DFT results

r2SCAN+rVV10 run on C₆H₅AgN₂S (space group P2₁2₁2₁) finished: silver electric field gradient (V_zz) = 7.10 ×10²¹ V/m², η_Q(Ag) = 0.22, sulfur electric field gradient (V_zz) = 20.8 ×10²¹ V/m², η_Q(S) = 0.10, S quadrupolar coupling magnitude = 35.0 MHz, frequency of the uppermost S NQR line = 17.5 MHz
r2SCAN+D3(BJ) run on C₂H₈FN₄O₄P (space group Cc) finished: a-axis length = 6.608 Å, lattice parameter c = 16.06 Å, crystal density = 1.848 g/cm³, mean distance to the closest neighbouring atom = 1.152 Å, β angle of the conventional unit cell = 98.30 degrees, shortest center-to-vertex distance in the H coordination polyhedron = 1.011 Å [measured: a = 6.657, b = 6.995, c = 16.288 Å (single crystal, 119.8 K, single-crystal X-ray diffraction, on the paper's own axes)]
r2SCAN+U run on Y₄Cu₂O₉ (space group P-42₁c) (remark: with most of the surface rearranged) finished: mean surface energy of the equilibrium morphology = 1.10 J/m^2, relative area of the most exposed facet family in the Wulff construction = 61 %, equilibrium morphology flatness = 1, degree of elongation of the equilibrium particle shape = 1.16, sphericity of the Wulff shape = 0.88, formation energy of a 5 nm nanoparticle = -2.724 eV per atom
r²SCAN run on La5Y3O12 (space group I212121), at 600 K finished: lattice thermal conductivity along the a axis within a single 100 nm grain = 2.2 W/(m K), lattice thermal conductivity κ_L of an individual 100 nm crystallite along the b axis = 2.2 W/(m K), c-axis lattice thermal conductivity of a single 100 nm grain = 2.1 W/(m K)
r²SCAN run on W₃Co₂₀B₆ (space group Fm-3m) finished: DOS at E_F = 0.78 per eV per atom
r2SCAN+rVV10 run on C₁₉H₁₅ClN₂O (space group P-1) finished: E_above_hull = 226 meV per atom, cohesive energy per atom = 5.20 eV per atom, crystal density = 1.44 g/cm³
r²SCAN run on Ba₂RhPtGa (space group P4/nmm) finished: ⟨ε_2^inter⟩ (800–2500 nm) = 19
evGW0@PBEsol run on MgZn₃S₂Se₂ (space group Amm2) finished: computed direct gap E_g,dir = 3.100 eV
HSE run on Ruddlesden–Popper Sr₃Ti₂O₇ (1 0 1), top layer a half layer of O, then TiO, O and Sr, from the bulk band edges finished: CBM depth below vacuum = 2.55 eV
r2SCAN+SOC run on AgInTeS₄ (space group Imma), holes (remark: The undoped crystal's own electrons and holes change the coefficient by 10 μV/K or more up to 10¹⁸ per cm³ at 600 K and up to 10¹⁹ at 900 K, and the second set's often at heavier doping and lower temperature too. Those values, of which some even have their sign reversed, hang on the gap, and on giving electrons and holes the same relaxation time. r2SCAN usually makes a gap too narrow. HSE06 gives these bands a gap of 1.16 eV) finished: Seebeck coefficient (1e+18 cm⁻³ doping, 600 K) = 723 uV/K, Seebeck coefficient (1e+19 cm⁻³ doping, 600 K) = 569 uV/K, Seebeck coefficient (1e+20 cm⁻³ doping, 600 K) = 371 uV/K, Seebeck coefficient (1e+21 cm⁻³ doping, 600 K) = 174 uV/K
SevenNet-0 (machine-learned potential) run on ZnCrO₃ (space group R-3) finished: atomic volume = 10.4 Å³/atom
HSE run on sinoite (Si₂N₂O), N–F complex (N_O–F_O) finished: (0/+1) defect level above the top of the valence band = 1.46 eV, (0/+1) defect level below the bottom of the conduction band = 5.15 eV
r²SCAN run on CsBaZnF₆ (space group Imma) finished: atomic volume = 18.8 Å³/atom
r²SCAN run on CrMoO4 (space group Cmm2), (111) surface, ending in half a plane of Cr over O and MoO, from the bulk band edges finished: CBM depth below vacuum = 5.61 eV
r2SCAN+rVV10 run on Tl₂ThTe₃ (space group C2/m) finished: nearest-neighbour bond length d(Th–Te) = 3.12 Å, nearest-neighbour bond length d(Tl–Te) = 3.33 Å
r²SCAN run on YNbCo2Sb2 (space group Pmn21) finished: bulk elastic modulus = 124 GPa
r²SCAN run on B-type Gd₂O₃ finished: Gd 5d electron count per atom (filled states) = 1.2, DOS-weighted average of E − E_VBM over occupied Gd 5d states = -2.20 eV, Gd 4f electron count per atom (filled states) = 7.1, DOS-weighted average of E − E_VBM over occupied Gd 4f states = -2.10 eV, O 2p electron count per atom (filled states) = 4.9, DOS-weighted average of E − E_VBM over occupied O 2p states = -1.64 eV
r²SCAN run on CrRh2Pt8 (space group C2/m) finished: average net Bader charge per Cr atom = 1.21 e, average net Bader charge per Rh atom = 0.25 e, average net Bader charge per Pt atom = -0.21 e
HSE06+SOC run on RbCdBr₃ (space group Pnma), n-type conduction finished: Seebeck coefficient (1e+18 cm⁻³ doping, 900 K) = -496 uV/K, Seebeck coefficient (1e+19 cm⁻³ doping, 900 K) = -300 uV/K, Seebeck coefficient (1e+20 cm⁻³ doping, 900 K) = -126 uV/K
HSE12 run on PdNiAuIn₂ (space group P3m1), neutral Pd on the In site (next to 3 Au and 6 Pd), 30-atom supercell finished: DOS within ~0.4 eV of E_F = 0.339 states/eV per atom
HSE06+SOC run on InSiP3 (space group Pnma), electrons finished: Seebeck coefficient (1e+18 cm⁻³ doping, 900 K) = -90 uV/K, Seebeck coefficient (1e+19 cm⁻³ doping, 900 K) = -340 uV/K, Seebeck coefficient (1e+20 cm⁻³ doping, 900 K) = -267 uV/K, Seebeck coefficient (1e+21 cm⁻³ doping, 900 K) = -106 uV/K
r²SCAN run on LaMgPt₂Zn₂ (space group P-3m1) finished: abs. cross section per particle volume (small sphere in water, 400–700 nm) = 20 μm²/μm³, abs. cross section per particle volume (small sphere in water, 700–1350 nm) = 4.9 μm²/μm³
r2SCAN with HSE06 band edges run on chalcopyrite ZnSiAs₂, O at the As position, at the defect's most favorable μ limit finished: ΔH_f (E_F = E_VBM + E_g/2) = 2.52 eV
r2SCAN+rVV10 run on GeTe₂ (space group Ibam) finished: abs. cross section per particle volume (small sphere in water, 400–700 nm) = 10 μm²/μm³, abs. cross section per particle volume (small sphere in water, 700–1350 nm) = 3.5 μm²/μm³